With Boltzmann equation in r2SCAN+rVV10, we obtain for wurtzite-stannite Cu2MgSiS4 a r2SCAN BTE coherent share of κ_lat at 300 K of 3.45 %, a lattice thermal conductivity anisotropy ratio κ_max/κ_min at 300 K (BTE, r2SCAN) of 1.32, a minimum over directions of the lattice thermal conductivity κl at 300 K from r2SCAN Boltzmann transport of 4.22 W m⁻¹ K⁻¹, a r2SCAN Boltzmann-equation mean phonon linewidth relative to frequency at 300 K of 2.51 % and a r2SCAN BTE lattice thermal conductivity at 300 K, averaged over x, y and z of 4.97 W m⁻¹ K⁻¹.
Calculations on Zn_Mg in monoclinic MgZn2Te3 [Cc] (in the growth environment that most promotes this defect) with r2SCAN+rVV10 with HSE06 band edges yield a ΔHf (EF = E_VBM + Eg/2) of -0.04 eV.
Calculations on tetragonal MoMn2GaN [P4/mmm] with DFT-r2SCAN yield a C11 of 243 GPa, a C12 of 94.5 GPa, a C13 of 102 GPa, a C33 of 409 GPa, a C44 of 73.8 GPa and a C66 of 85.4 GPa.
With DFT-PBEsol, we obtain for a neutral Br vacancy in Cs2PoBr6 [Fm-3m] (36-atom cell) a M_tot per cell of 1 μ_B and a maximum local spin moment of 0.331 μ_B.
Calculations on In_Hf in melt-quenched amorphous Al0.25Hf0.125O0.625 with DFT-HSE06 (remark: this method missed its lab check; a learned potential made the glass; often inside a band) yield a trap level σ over sites (vertical transition -2 → -3, energies from Ev) of 0.64 eV.
Calculations on Fm-3m HfC(100) on P4/mmm TiAl(110) with r2SCAN+rVV10 yield an interfacial work of separation of 2.23 J/m², a shortest film–substrate distance of 2.13 Å and a work function of HfC minus that of TiAl of -0.05 eV.
With revTPSS, we obtain for beta-MoB [Cmcm] ((100) biaxial strain, ε = +1.2%) a cell volume per atom of 10.4 Å³/atom. Experiment gives unstrained MoB (I41/amd) a volume of 10.23 Å³/atom (diffraction).
With DFT-HSE06, we obtain for cubic Rb3VSe4 [I-43m] a theoretical lowest direct bandgap of 2.164 eV.
With DFT-r2SCAN, we obtain for orthorhombic LaYNi10 [Pmmm] a bulk modulus K of 155 GPa.
Calculations on rhombohedral Ca3Ta4O12F2 [R-3m] with DFT-r2SCAN yield a slope of Eg versus pressure of 21.4 meV/GPa, a theoretical bandgap volume deformation potential αV of -3.08 eV and a bulk modulus of elasticity of 144 GPa.
Calculations on trigonal RbCdAsF6 [P312] with DFT-HSE06 yield a theoretical electronic band gap of 5.62 eV.
Calculations on Im-3m Li(100) on Pnma PtSi(100), fit 3 with r2SCAN+rVV10 yield an interfacial work of separation of 2.66 J/m², a shortest film–substrate distance of 2.43 Å and a work function of Li minus that of PtSi of -2.01 eV.
Calculations on α-Si3N4 [P31c] with DFT-r2SCAN yield a frequency of the most intense Raman mode of 262 cm^-1, a percentage of the total Raman spectral area in the strongest line of 26, a Raman efficiency of the strongest peak of 16 ×10⁻⁹ per cm per sr, a Raman efficiency summed over all modes of 60 ×10⁻⁹ per cm per sr and an average electronic permittivity εel of 4.02. Experimentally, Si3N4 (amorphous) has an electronic permittivity of 4.2.
Calculations on monoclinic C34H22S4 [C2/m] (at 1.5 GPa) with HSE06+D3(BJ) yield a theoretical lowest direct bandgap of 1.083 eV and a directional harmonic mean hole mass ⟨1/mh*⟩⁻¹ of 0.886 m₀.
Calculations on Ce_Li in monoclinic LiTa3O8 [C2/c] (in the growth environment that most promotes this defect) with r2SCAN with HSE06 band edges (remark: further charges may be stable) yield a ΔHf (EF = E_VBM + Eg/2) of -2.74 eV.
With r2SCAN+rVV10, we obtain for the monoclinic HgIn4Te3(10-1) surface [P2/c] a γ_surf of 0.37 J/m².
With r2SCAN+rVV10, we obtain for orthorhombic Ba3Pd2Bi3 [Cmcm] a ħω_p of 2.29 eV, a root-mean-square Fermi velocity of 4.30 ×10⁵ m/s, a ρ0 × λ of 42.2 ×10⁻¹⁶ Ω m², a minimum plasma frequency of 1.95 eV, a largest intraband plasma frequency of 2.72 eV and a resistivity scaling figure of merit ρλ for the best axis of 30.5 ×10⁻¹⁶ Ω m².
With r2SCAN + spin-orbit coupling, we obtain for orthorhombic Ca2CeH8 [Immm] a spin splitting ΔEVB of 0.00 meV, a k-linear spin-splitting coefficient of the valence band of 0.00 eV Å, a SOC-induced conduction-band spin splitting of 0.00 meV and a linear spin-splitting coefficient of the conduction band of 0.00 eV Å.
Calculations on orthorhombic ZnTi6N4 [Cmcm] with DFT-r2SCAN yield a magnetic moment of 0.00 Bohr magnetons per atom.
Calculations on rhombohedral ZnGaAsS [R3m] with r2SCAN + spin-orbit coupling yield a thermoelectric power of the undoped crystal at 900 K with density-of-states scattering of -750 uV/K.
Calculations on C_S in monoclinic HgCd2S3 [Cc] with r2SCAN+rVV10, against HSE06's band edges yield a donor ionization energy of 0.70 eV, an acceptor level above the VBM of 0.82 eV, a deepest defect energy level (above the VBM or below the CBM, whichever is closer) of 0.70 eV, a peak emission energy Eem of the defect of 0.00 eV and a classical capture barrier of 0.07 eV.
Calculations on Zr_Bi in Cs3Bi2Br9 perovskite with r2SCAN+rVV10 with HSE06 band edges (remark: further charges may be stable) yield a number of singly occupied orbitals in the +1 charge state of 0.00 and a number of singly occupied orbitals in the 0 charge state of 1.
Calculations on monoclinic Cs2Os2OF10 [P2/c] with DFT-r2SCAN yield a ΔHf of -2.36 eV per atom.
With r2SCAN+rVV10, we obtain for monoclinic Y2Cl3 [C2/m] an Y 4d orbital occupancy per atom of 1.7, an occupied Y 4d band center relative to the valence band maximum of -2.43 eV, a Cl 3p orbital occupancy per atom of 5.4 and an occupied Cl 3p band center relative to the valence band maximum of -5.75 eV.
Calculations on orthorhombic SmBiW2O9 [Pnma] with DFT-PBEsol (remark: 4f levels left out) yield a theoretical minimum direct band gap of 3.12 eV.
With DFT-r2SCAN, we obtain for orthorhombic MnPdGe [Pnma] a ρ of 8.38 g/cc, an energy relative to the most stable decomposition products of 21 meV per atom, an E_coh per atom of 4.12 eV per atom and a total DOS at the Fermi energy of 0.46 per eV per atom.
With DFT-r2SCAN, we obtain for tetragonal Mn3Rh4Ga [I4/mmm] a largest sphere-integrated spin magnetisation of 3.92 μ_B.
With the study of adsorption in HSE06 (starting from r2SCAN's structures), we obtain for the orthorhombic ScTi4N6(130) surface [Cmcm] a hydrogen adsorption energy calculated with the HSE06 hybrid functional of -0.63 eV.
With DFT-HSE06, we obtain for trigonal In3GaN3Sb [P3m1] (under uniaxial strain of +0.5% in the [0001] direction) a theoretical electronic band gap of 0.00 eV.
With r2SCAN+rVV10, we obtain for tetragonal Tl2SrCl4 [P4122] a principal EFG component Vzz at the Sr site of 3.60 ×10²¹ V/m², an asymmetry parameter of the electric field gradient at Sr of 0.85, an absolute value of eQV_zz/h at the strontium nucleus of 26.5 MHz and a highest Sr NQR frequency of 4.15 MHz.
With r2SCAN with HSE06 band edges, we obtain for H_i in Ca3Zn3Te2O12 garnet (in the growth environment that most promotes this defect) a ΔHf (EF = E_VBM + Eg/2) of 0.10 eV.
Calculations on cubic Sn4GaS8 [F-43m] with DFT-r2SCAN yield a ρ of 4.324 g/cc, an average nearest-neighbour interatomic distance of 2.489 Å, a cell parameter a of 10.72 Å and a Sn-site bond length averaged over the 6 nearest neighbours of 2.671 Å.